DFT results

[r2SCAN meta-GGA] Ga2RuZr6 (P-62m): DOS near E_F (about ±0.2 eV) = 0.972 states/eV per atom, G_Hill = 52.61 GPa, VRH Young's modulus = 136.9 GPa, elastic constant C11 = 184.3 GPa, elastic constant C12 = 80.01 GPa, elastic constant C13 = 84.84 GPa
[r2SCAN+SOC] HfMoRhZr (P4mm), at 6 GPa: DOS near E_F (about ±0.2 eV) = 0.767 states/eV per atom, average electron speed at the Fermi level = 3.457 10⁵ m/s
[r2SCAN meta-GGA] As2CaLaNi2 (P-3m1): DOS near E_F (about ±0.2 eV) = 0.377 states/eV per atom
[r2SCAN meta-GGA] Ag2CuIn2Ni (P3m1), -1.5% equibiaxial strain in (0001): DOS near E_F (about ±0.2 eV) = 0.293 states/eV per atom, energy relative to the unstrained structure = 4.880 meV/atom, mean in-plane stress σ_∥ (positive = tensile) = -2.853 GPa
[DFT (PBEsol)] AsRh3Zn2 (P-3m1): DOS near E_F (about ±0.2 eV) = 0.390 states/eV per atom
[r2SCAN meta-GGA] CsCl-type FeSi, at 9 GPa: DOS near E_F (about ±0.2 eV) = 0.325 states/eV per atom, average electron speed at the Fermi level = 1.677 10⁵ m/s, G_Hill = 154.2 GPa, VRH Young's modulus = 397.3 GPa, elastic constant C11 = 555.4 GPa, elastic constant C12 = 190.2 GPa; vs experiment: FeSi (P213) at ambient pressure: shear modulus = 116.5 GPa (ultrasonic interferometry with synchrotron X-rays), Young's modulus = 312 GPa (polycrystal, 273 K, flexural resonance)
[DFT-LDA] CrIr3 (Pm-3m), +0.75% uniaxial strain along [111]: DOS near E_F (about ±0.2 eV) = 0.737 states/eV per atom, average electron speed at the Fermi level = 5.610 10⁵ m/s, DOS spin polarization near E_F = 34.67 %, max. atomic spin moment m_s = 1.341 μ_B, energy relative to the unstrained structure = 1.615 meV/atom, uniaxial stress σ (positive in tension) = 5.226 GPa
[HSE06 hybrid DFT] Al2FeMn3Zn2 (Fmmm): DOS near E_F (about ±0.2 eV) = 0.243 states/eV per atom, DOS spin polarization near E_F = -15.74 %, max. atomic spin moment m_s = 4.146 μ_B
[DFT-LDA] Al3Ru2Ti (Pm): DOS near E_F (about ±0.2 eV) = 0.421 states/eV per atom
[DFT-LDA] Cu4PtSr (P-6m2): DOS near E_F (about ±0.2 eV) = 0.296 states/eV per atom
[DFT-LDA] V4W5 (I4/mmm): DOS near E_F (about ±0.2 eV) = 0.711 states/eV per atom
[r2SCAN+SOC] CuIr (Pm-3m): DOS near E_F (about ±0.2 eV) = 0.951 states/eV per atom, max. atomic spin moment m_s = 0.678 μ_B, largest orbital moment magnitude on any atom = 0.157 μ_B
[mBEEF] AlAu (P21/m), uniaxial strain ε = +1.5% along [001]: DOS near E_F (about ±0.2 eV) = 0.230 states/eV per atom
[optPBE-vdW] CaCu (P63/mmc) (remark: doubtful): DOS near E_F (about ±0.2 eV) = 0.540 states/eV per atom
[revTPSS] eta-N2Ti3, at 4.5 GPa: DOS near E_F (about ±0.2 eV) = 0.471 states/eV per atom
[HISS+SOC] V3W (P4/mmm): DOS near E_F (about ±0.2 eV) = 0.845 states/eV per atom, average electron speed at the Fermi level = 5.537 10⁵ m/s
[r2SCAN meta-GGA] FeCo2Ni2 (R3m), -0.75% biaxial strain in the (0001) plane: DOS near E_F (about ±0.2 eV) = 0.958 states/eV per atom, DOS spin polarization near E_F = -73.09 %, max. atomic spin moment m_s = 2.726 μ_B
[r2SCAN meta-GGA] Co2MnSn (Fm-3m): DOS near E_F (about ±0.2 eV) = 0.434 states/eV per atom, average electron speed at the Fermi level = 4.862 10⁵ m/s, DOS spin polarization near E_F = 17.66 %, max. atomic spin moment m_s = 3.465 μ_B; vs experiment: ordered moment = 3.6 μB (L2_1, for Mn)
[DFT (PBEsol)] Cu3Au-type InNi3, strained +3.6% in shear between [110] and [001]: DOS near E_F (about ±0.2 eV) = 1.040 states/eV per atom, average electron speed at the Fermi level = 2.304 10⁵ m/s, DOS spin polarization near E_F = -45.55 %, max. atomic spin moment m_s = 0.254 μ_B, energy relative to the unstrained structure = 5.359 meV/atom, shear stress τ = 3.873 GPa
[HSE06 hybrid DFT] Au3Si (P63/mmc): DOS near E_F (about ±0.2 eV) = 0.286 states/eV per atom
[WC] TiNi2Al3 (P-3m1): DOS near E_F (about ±0.2 eV) = 0.536 states/eV per atom
[r2SCAN meta-GGA] BiCsN (C2/m), +1% equibiaxial strain in (010): DOS near E_F (about ±0.2 eV) = 0.572 states/eV per atom, energy relative to the unstrained structure = 0.454 meV/atom, mean in-plane stress σ_∥ (positive = tensile) = 0.173 GPa
[r2SCAN meta-GGA] CuHfZr2 (P4/mmm): DOS near E_F (about ±0.2 eV) = 0.758 states/eV per atom, average electron speed at the Fermi level = 2.859 10⁵ m/s
[MGGAC] GeTaTi (I4/mmm), (001) surface plane, thickness t = 7.1 Å: DOS near E_F (about ±0.2 eV) = 0.690 states/eV per atom
[r2SCAN meta-GGA] C2Mo4PZn (P-6m2), keeping the Nb4ZnC2P lattice: DOS near E_F (about ±0.2 eV) = 0.494 states/eV per atom
[HISS] Fe5Sn (P-3m1), (10-10) surface plane, thickness t = 10.6 Å: DOS near E_F (about ±0.2 eV) = 0.237 states/eV per atom, DOS spin polarization near E_F = 13.28 %, max. atomic spin moment m_s = 3.099 μ_B
[WC] Fe3Ge (Fm-3m): DOS near E_F (about ±0.2 eV) = 0.862 states/eV per atom, average electron speed at the Fermi level = 2.884 10⁵ m/s, DOS spin polarization near E_F = -18.01 %, max. atomic spin moment m_s = 2.568 μ_B; vs experiment: Fe3Ge (Pm-3m): ordered moment = 2.2 μB (for Fe, by magnetisation measurements)
[DFT (PBEsol)] Co2TiZr (Fm-3m), -2.4% equibiaxial strain in (111): DOS near E_F (about ±0.2 eV) = 1.207 states/eV per atom, average electron speed at the Fermi level = 2.976 10⁵ m/s, max. atomic spin moment m_s = 0.009 μ_B, energy relative to the unstrained structure = 5.954 meV/atom, mean in-plane stress σ_∥ (positive = tensile) = -1.996 GPa
[DFT (PBEsol)] GaInTe, film with its surfaces parallel to the (11-20) planes, approximately 8 Å thick: DOS near E_F (about ±0.2 eV) = 0.302 states/eV per atom
[DFT-LDA] Ca3N3P (P4/mmm), keeping the Ca3BN3 lattice: DOS near E_F (about ±0.2 eV) = 0.422 states/eV per atom
[AM05] AuGaNiTi (F-43m), keeping the TiPdNiGa lattice: DOS near E_F (about ±0.2 eV) = 0.574 states/eV per atom, average electron speed at the Fermi level = 3.996 10⁵ m/s, max. atomic spin moment m_s = 0.000 μ_B
[DFT (PBEsol)] Rh4PtGa5 (P4/mmm), (110) surface, 4.1 Å film (remark: doubtful): DOS near E_F (about ±0.2 eV) = 0.529 states/eV per atom